First-principles data

Calculations on Sc substituting for Ti (site 1 of 2) in Ta3NbTi2C6 (P3m1) (1 in 8) with DFT (PBEsol) yield a D(E) averaged from about 0.4 eV below to about 0.4 eV above E_F of 0.310 states/eV per atom.
Calculations on NpAl2 (Fd-3m) with r2SCAN meta-GGA (remark: doubtful: the cells may be in different spin or electronic states, so their differences needn't come from the stated change) yield a D(E) averaged from about 0.4 eV below to about 0.4 eV above E_F of 1.075 states/eV per atom, a degree of spin polarisation around E_F of 55.20 % and a highest spin magnetic moment among all atomic sites of 3.935 Bohr magnetons. In the lab, NpAl2 (Fd-3m) shows an ordered moment of 1.5 μB (polycrystal, for Np, neutron diffraction).
With DFT (PBEsol), we obtain for phi-AgIn2 a D(E) averaged from about 0.4 eV below to about 0.4 eV above E_F of 0.385 states/eV per atom.
With r2SCAN meta-GGA, we obtain for Fe2CoPt8 (C2/m) a D(E) averaged from about 0.4 eV below to about 0.4 eV above E_F of 0.641 states/eV per atom, a degree of spin polarisation around E_F of -18.06 % and a highest spin magnetic moment among all atomic sites of 3.378 Bohr magnetons.
Calculations on a neutral S-on-Mo antisite (next to 4 S and 2 Se) in Nb2Mo3S7Se3 (Cm) (45-atom cell) with r2SCAN+D3(BJ) yield a D(E) averaged from about 0.4 eV below to about 0.4 eV above E_F of 0.347 states/eV per atom.
Calculations on a lithium-on-zirconium substitution (Li_Zr) in tetragonal dizirconium silicide (I4/mcm, no. 140) (1 in 16) with r2SCAN+rVV10 yield a D(E) averaged from about 0.4 eV below to about 0.4 eV above E_F of 0.622 states/eV per atom.
Calculations on a palladium-on-tantalum substitution (Pd_Ta) (site 1 of 3) in hexagonal tantalum(IV) selenide (P-6m2, no. 187) (1 in 16) with HSE12s (remark: doubtful: the cells may differ in a second way, such as a distortion that only some of them made, so their differences needn't come from the stated change) yield a D(E) averaged from about 0.4 eV below to about 0.4 eV above E_F of 0.390 states/eV per atom.
Calculations on orthorhombic Cu3AsSe4 (Fmm2, no. 42) with r2SCAN meta-GGA yield a D(E) averaged from about 0.4 eV below to about 0.4 eV above E_F of 0.342 states/eV per atom.
With DFT (PBEsol), we obtain for monoclinic Hf2Zr2RuRh3 (Pm, no. 6) (Amm2 order with 20% unlike pairs) a D(E) averaged from about 0.4 eV below to about 0.4 eV above E_F of 0.493 states/eV per atom and an energy difference ΔE with respect to the Amm2 arrangement having 40% dissimilar-atom pairs of 24.73 meV per atom.
With DFT (PBEsol), we obtain for monoclinic NaPoSeS (P2/c, no. 13) (2 + 2 superlattice) (remark: doubtful) a D(E) averaged from about 0.4 eV below to about 0.4 eV above E_F of 0.236 states/eV per atom.
With DFT (PBEsol), we obtain for Pd3TlH (Pm-3m) a D(E) averaged from about 0.4 eV below to about 0.4 eV above E_F of 0.167 states/eV per atom.
With DFT-LDA, we obtain for trigonal Ru2RhCo5 (P3m1, no. 156) (remark: doubtful) a D(E) averaged from about 0.4 eV below to about 0.4 eV above E_F of 1.262 states/eV per atom, a degree of spin polarisation around E_F of -5.31 % and a highest spin magnetic moment among all atomic sites of 1.608 Bohr magnetons.
With r2SCAN meta-GGA, we obtain for Sb substituting for P in Cu2PS4 (I-42m) (1 in 8) a D(E) averaged from about 0.4 eV below to about 0.4 eV above E_F of 0.694 states/eV per atom.
Calculations on τ-boride Co20Al3B6 with DFT (PBEsol) yield a D(E) averaged from about 0.4 eV below to about 0.4 eV above E_F of 1.086 states/eV per atom, a degree of spin polarisation around E_F of -42.55 % and a highest spin magnetic moment among all atomic sites of 1.140 Bohr magnetons. Experimentally, Co20Al3B6 (Fm-3m) has an ordered moment of 0.6 μB (for Co, thermomagnetic measurement).
With GFN1-xTB (tight binding), we obtain for trigonal NbW3S7Te (P3m1, no. 156) a D(E) averaged from about 0.4 eV below to about 0.4 eV above E_F of 0.289 states/eV per atom.
With r2SCAN meta-GGA, we obtain for a neutral vacancy on the tin sublattice (V_Sn) in tetragonal Pd2CuSn (P4/mmm, no. 123) (32-atom cell) (remark: doubtful: the average over energy may be far from the value at the Fermi level itself, and can even change the other way) a D(E) averaged from about 0.4 eV below to about 0.4 eV above E_F of 0.324 states/eV per atom.
Calculations on a neutral vacancy on the phosphorus sublattice (V_P) in B8 aluminum monophosphide (48-atom cell) with HSE06 hybrid DFT yield a D(E) averaged from about 0.4 eV below to about 0.4 eV above E_F of 0.101 states/eV per atom.
With rev-vdW-DF2, we obtain for an indium-on-aluminum substitution (In_Al) in rhombohedral La2PtAl3 (R-3m, no. 166) (1 in 12) a D(E) averaged from about 0.4 eV below to about 0.4 eV above E_F of 0.612 states/eV per atom.
With HSE12, we obtain for a neutral gold-on-zinc antisite defect (Au_Zn) in hexagonal CaAu6Zn6 (P6/mmm, no. 191) (39-atom cell) a D(E) averaged from about 0.4 eV below to about 0.4 eV above E_F of 0.273 states/eV per atom.
Calculations on tetragonal Ta5Co (P4/mmm, no. 123) with r2SCAN+rVV10 yield a D(E) averaged from about 0.4 eV below to about 0.4 eV above E_F of 0.955 states/eV per atom.
Calculations on a lithium-on-gallium substitution (Li_Ga) in tetragonal LaScGa2 (P4/mmm, no. 123) (5% Li) with HSE06 hybrid DFT yield a D(E) averaged from about 0.4 eV below to about 0.4 eV above E_F of 0.460 states/eV per atom.
Calculations on cubic plutonium dodecaboride (Fm-3m, no. 225) with r2SCAN+SOC yield a D(E) averaged from about 0.4 eV below to about 0.4 eV above E_F of 0.158 states/eV per atom, a highest spin magnetic moment among all atomic sites of 4.251 Bohr magnetons and a largest absolute orbital contribution to an atom's magnetic moment of 1.095 Bohr magnetons.
Calculations on orthorhombic CrMnP2 (Pmn2_1, no. 31) with optB86b-vdW yield a D(E) averaged from about 0.4 eV below to about 0.4 eV above E_F of 0.918 states/eV per atom, a degree of spin polarisation around E_F of 6.77 % and a highest spin magnetic moment among all atomic sites of 0.720 Bohr magnetons.
With r2SCAN meta-GGA, we obtain for orthorhombic Ti3VSiC2 (Cmcm, no. 63) a D(E) averaged from about 0.4 eV below to about 0.4 eV above E_F of 0.397 states/eV per atom.